Simulation summary

crystal & symmetry & theory & result & lab value \\
\hline
Na$_4$AgAu & No. 124 & r2SCAN & mean atomic volume 25.7 A^3/atom & - \\
CdI2-type zirconium diselenide & - & r2SCAN & r2SCAN electronic dielectric constant 9.79 & - \\
RhRu$_5$ & No. 187 & PBEsol & phonon resistivity ρ$_{ph}$ perpendicular to c at room temperature 7.684 uOhm cm; c-axis ρ$_e$-ph at room temperature 8.631 uOhm cm; λ 0.436; electronic mean free path ℓ at room temperature 7.312 nm & - \\
Tb$_2$NiN$_2$ & No. 139 & r2SCAN & crystallographic density D$_x$ 9.33 g/cm^3; formation energy ΔE$_{cp}$ relative to the most competing phases 66 meV atom⁻¹; Fermi-level density of states 0.14 per eV per atom & - \\
full-Heusler LiIrGa$_2$ & - & PBEsol & mean atomic volume 13.6 A^3/atom & volume 13.53 Å³/atom (diffraction) \\
LiPtAl2 & Fm-3m & r2SCAN & lowest of the three principal plasma energies 7.14 eV; total solar absorptance of a smooth, flat surface 30 %; −Re(ε)/Im(ε) at a wavelength of 633 nm 3.57; reflectivity at 633 nm 82 %; visible light transmittance of a film 10 nm thick 85 % & - \\
ordered Sr$_{0.5}$Ca$_{0.5}$Cu$_2$As$_2$ & No. 99 & r2SCAN, from the optical spectrum & ω$_p$,intra 4.61 eV & - \\
Cs$_4$UO$_5$ & No. 79 & r2SCAN+rVV10 & B$_0$ 29 GPa & - \\